- Ga3O4 [P-1, triclinic]: r²SCAN calculated energy gap 3.24 eV
- Mg2Ge [P4/nmm]: r²SCAN avg. Bader charge (Mg) 1.52 e, avg. Bader charge (Ge) -3.05 e
- NbGaO4 [C2/m, monoclinic]: r²SCAN lattice constant a 12.49 Å, unit-cell parameter b 3.795 Å, cell length c 6.622 Å, volumetric mass density 5.040 g/cm3, average nearest-neighbour interatomic distance 1.883 Å, conventional unit-cell parameter β 107.9 degrees; vs experiment: a = 12.66, b = 3.792, c = 6.615 Å (diffraction, on the paper's own axes)
- ZnRhRuSi [F-43m, cubic]: r²SCAN electronic density of states at the Fermi level N(EF) 0.25 per eV per atom